First-principles data

1. orthorhombic Zn8Pd2Ir (Immm, no. 71): DFT-r2SCAN Fermi-level DOS projected onto Ir 5d orbitals (per eV per Ir atom) 0.53, Fermi-level DOS projected onto Pd 4d orbitals (per eV per Pd atom) 0.15, Fermi-level DOS projected onto Zn 3d orbitals (per eV per Zn atom) 0.007
2. YRh3Si2 (P6/mmm): HSE06 with spin–orbit coupling σ/τ (undoped, 300 K) 610 ×10¹⁸ per Ω m s, σ/τ (undoped, 600 K) 630 ×10¹⁸ per Ω m s, σ/τ (undoped, 900 K) 640 ×10¹⁸ per Ω m s
3. tetragonal AgPd3La2Si4 (P-4m2, no. 115): DFT-r2SCAN shear modulus G 57.2 GPa, Young's modulus (Y) 149 GPa, lateral contraction ratio ν 0.30, crystal density 7.26 g/cm³, bulk modulus B 122 GPa, elastic anisotropy index Aᵁ 0.36
4. monoclinic GaO2H2F (P21/c, no. 14): DFT-HSE06 calculated band gap 6.14 eV
5. orthorhombic CoNbTi2Si4 (Pmmm, no. 47): vdW-DF2 (remark: doubtful: it relaxed to a cell whose proportions differ from the given one's by over 8%) average volume per atom 15.2 Å^3/atom
6. HfSiMgOx glass (Hf:Si:Mg = 74:18:8): r2SCAN+rVV10 (remark: a learned potential made the glass; this method failed its lab check; its conductivities tend to be low) Allen–Feldman thermal conductivity κAF at T = 100 K 0.366 W/(m·K), Allen–Feldman thermal conductivity κAF at T = 150 K 0.503 W/(m·K), Allen–Feldman thermal conductivity κAF at T = 200 K 0.606 W/(m·K), Allen–Feldman thermal conductivity κAF at T = 250 K 0.682 W/(m·K), Allen–Feldman thermal conductivity κAF at T = 400 K 0.806 W/(m·K), Allen–Feldman thermal conductivity κAF at T = 500 K 0.845 W/(m·K)
7. MnRu2As (P4/mmm), spins 120° spiral: HISS (remark: doubtful) energy relative to the ferromagnetically initialized state -55.60 meV per Mn atom
8. ScRu2RhC (P4/mmm): DFT-r2SCAN N(EF) 0.37 per eV per atom
9. hexagonal Pb3La5P (P63/mcm, no. 193), holes: r2SCAN with spin–orbit coupling (remark: The undoped crystal's own electrons and holes change the coefficient by 10 μV/K or more up to 10²⁰ per cm³ at 300 K, up to 10²¹ at 600 K and up to 10²¹ at 900 K, and the second set's often at heavier doping and lower temperature too. Those values, of which some even have their sign reversed, hang on the gap, and on giving electrons and holes the same relaxation time. r2SCAN can close a real gap. HSE06 gives these bands no gap) 600 K Seebeck coefficient when doped to 1e+18 carriers per cubic centimeter -31 μV K⁻¹, 600 K Seebeck coefficient when doped to 1e+19 carriers per cubic centimeter -29 μV K⁻¹, 600 K Seebeck coefficient when doped to 1e+20 carriers per cubic centimeter -8 μV K⁻¹, 600 K Seebeck coefficient when doped to 1e+21 carriers per cubic centimeter 55 μV K⁻¹
10. monoclinic GaTe (C2/m): rVV10 lowest optical-branch frequency at the BZ center (negative for an imaginary mode) 38.70 1/cm
11. YMg5Ag6 (P2/m): DFT-r2SCAN second-order elastic constant C44 33.5 GPa, second-order elastic constant C55 13.5 GPa, second-order elastic constant C66 40.1 GPa, second-order elastic constant C15 -0.9 GPa, second-order elastic constant C25 0.8 GPa, second-order elastic constant C35 -0.6 GPa
12. triclinic VPuO3 (P-1, no. 2): r2SCAN+U splitting between the top valence band and the next same-spin band 0.00 eV
13. rhombohedral HfInZnN3 (R3m, no. 160): DFT-r2SCAN net magnetization 0.00 μ_B/atom
14. rhombohedral In2C3N6 (R-3c, no. 167), at 600 K: DFT-r2SCAN 50% quantile of the κL-weighted phonon frequency distribution for a 100 nm grain size 70 1/cm, 90% quantile of the κL-weighted phonon frequency distribution for a 100 nm grain size 281 1/cm
15. amorphous Si86B14 oxynitride with 79% N: r2SCAN+rVV10 (remark: a learned potential made the glass) Born effective charge averaged over B atoms 2.11 e, Born effective charge averaged over N atoms -2.34 e, Born effective charge averaged over O atoms -1.99 e, Born effective charge averaged over Si atoms 3.30 e
16. rhombohedral Mn3PO7 (R3m, no. 160): DFT-r2SCAN mean density of states in a window of roughly ±0.4 eV centred on EF 0.304 states/eV per atom, spin polarisation of the electronic states near the Fermi level 100 %, maximum spin magnetic moment on a single atom 3.717 Bohr magnetons
17. tetragonal Pd5NiAs (P4/mmm, no. 123): DFT-r2SCAN minimum Pd–As interatomic distance 2.49 Å, minimum Ni–Pd interatomic distance 2.74 Å, dNN(Pd–Pd) 2.74 Å
18. ScSeI (Pmmn): r2SCAN+rVV10 a-axis electron effective mass 1.2 m0, electron effective mass along the b axis 1.3 m0, electron mass parallel to the c-axis 4.0 m0
19. Ag2CdI4 (I-42m), holes: r2SCAN with spin–orbit coupling 300 K Seebeck coefficient when doped to 1e+18 carriers per cubic centimeter 510 μV K⁻¹, 300 K Seebeck coefficient when doped to 1e+19 carriers per cubic centimeter 319 μV K⁻¹, 300 K Seebeck coefficient when doped to 1e+20 carriers per cubic centimeter 160 μV K⁻¹, 300 K Seebeck coefficient when doped to 1e+21 carriers per cubic centimeter 49 μV K⁻¹
20. LaTi4N6 (Cmcm): DFT-r2SCAN Im ε_inter at ħω = 3 eV 13, Im ε_inter at ħω = 5 eV 9.0
21. triclinic Cr4OF11 (P1, no. 1): r2SCAN+U mean Bader effective charge QB of Cr 2.11 e, mean Bader effective charge QB of O -0.80 e, mean Bader effective charge QB of F -0.69 e
22. tetragonal ZnPtBaGe2 (I-4m2, no. 119): DFT-r2SCAN Im ε_inter at ħω = 0.5 eV 48, Im ε_inter at ħω = 0.75 eV 30, Im ε_inter at ħω = 1 eV 14, Im ε_inter at ħω = 1.25 eV 9.2, Im ε_inter at ħω = 1.5 eV 10, Im ε_inter at ħω = 2 eV 22
23. MgSO4 (I-4): DFT-r2SCAN sulfur 3p occupation number per atom 1.2, mean energy of the filled sulfur 3p states measured from the valence band edge -5.82 eV, oxygen 2p occupation number per atom 5.0, mean energy of the filled oxygen 2p states measured from the valence band edge -2.46 eV
24. triclinic C18H16N4O2 (P-1, no. 2), at 4 GPa: r2SCAN+D3(BJ) unit-cell parameter a 4.988 Å, length of lattice vector b 6.616 Å, lattice parameter c 9.694 Å, crystal density 1.766 g/cm³, average nearest-neighbor distance 1.152 Å, minimum first-shell distance around H 1.076 Å [lab value: C18H16N4O2 (P-1): a = 5.416, b = 7.29, c = 10.426 Å (single crystal, 293 K, single-crystal X-ray diffraction, on the paper's own axes)]
25. monoclinic Rh3CuSr2O8 (Cm, no. 8): r2SCAN+U electric field gradient Vzz at Cu -7.47 ×10²¹ V/m², asymmetry parameter of the electric field gradient at Cu 0.02, unsigned quadrupole coupling constant (QCC) of Cu 39.8 MHz, highest zero-field quadrupole resonance frequency of the Cu nuclei 19.9 MHz
26. Cu3Mg(OH)6Cl2 (R-3m): r2SCAN+U shear modulus G 26 GPa, Young's modulus (Y) 70 GPa
27. tetragonal Zn8SeTe7 (P-4m2, no. 115): DFT-HSE06 calculated band gap 2.13 eV
28. LaPdPt4 (F-43m): DFT-r2SCAN plasma frequency ωp 3.90 eV, r.m.s. Fermi speed 5.28 ×10⁵ m/s, ρ0 × λ 18.2 ×10⁻¹⁶ Ω m²
29. orthorhombic ZnSrO2 (Pnma, no. 62), (011) surface: DFT-r2SCAN surface energy per unit area 1.21 J/m²
30. hexagonal Pt4YB (P6/mmm, no. 191), (0001) surface, slab: large: DFT-r2SCAN Ead of H using r²SCAN -0.86 eV, Ead of S using r²SCAN -2.45 eV, difference in adsorption energies (H minus S) at the r²SCAN level 1.58 eV
31. hexagonal Zn3IrRh2Zr3 (P-62m, no. 189): DFT-r2SCAN (remark: metallic, and in good metals electrons carry most of the heat) Debye characteristic temperature 233 K, minimum lattice contribution to the thermal conductivity 0.68 W/(m·K)
32. cubic Zn4TaHf (F-43m, no. 216): DFT-r2SCAN (remark: The state that began with all its spins parallel has moments of quite other sizes, and lies 20 meV per spin above this order in r2SCAN, which is far more than in the model. So its spins don't follow the model, and none of these values can be relied on) average hafnium spin moment with its induced spin polarisation included 0.44 Bohr magnetons, average tantalum spin moment with its induced spin polarisation included 0.93 Bohr magnetons